First-principles data

| crystal | symmetry | system | method | remark | result | experiment |
|---|---|---|---|---|---|---|
| NiSi2/Si(100), with interfacial Mg | - | - | r2SCAN with HSE06 band edges | this method failed its lab check | electron injection barrier 0.36 eV; hole injection barrier 0.76 eV | - |
| Ta2SiC | P6_3/mmc, no. 194 | - | PET-OMAD-S (machine-learned potential) | - | E_f -0.60 eV atom⁻¹ | - |
| SnLa6As2Se3 | C2/m, no. 12 | - | r2SCAN+rVV10 | - | 5d-projected local density of states at the Fermi level per eV per lanthanum atom 0.50; 4f-projected local density of states at the Fermi level per eV per lanthanum atom 0.084; 5s-projected local density of states at the Fermi level per eV per tin atom 0.001; 5p-projected local density of states at the Fermi level per eV per tin atom 0.23; 4s-projected local density of states at the Fermi level per eV per arsenic atom 0.001; 4p-projected local density of states at the Fermi level per eV per arsenic atom 0.061 | - |
| Ge3C | R-3m, no. 166 | +1.6% biaxial strain in the (0001) plane | HISS | - | mean atomic volume 17.3 Å³ per atom | - |
| BiCoLa2Ca | P2/m, no. 10 | cerium substituting for lanthanum, 1 in 12 | HSE12s | - | near-Fermi-level density of states (DOS, window half-width ≈ 0.4 eV) 0.501 states/eV per atom | - |
| SnPd6Te2 | P31m, no. 157 | selenium substituting for tellurium, 1 in 12 | HSE06 hybrid DFT | - | substitution energy 0.33 eV | - |
| Zn2Rh2Ba | I4/mmm, no. 139 | (100) face, 9.0 Å film | vdW-DF3-opt2 | - | WF 3.83 eV | - |
| Sr2V2O13Se3 | P2_1/c, no. 14 | - | r2SCAN meta-GGA | - | mean atomic volume 15.1 Å³ per atom | volume 15.11 Å³/atom (296 K, diffraction) |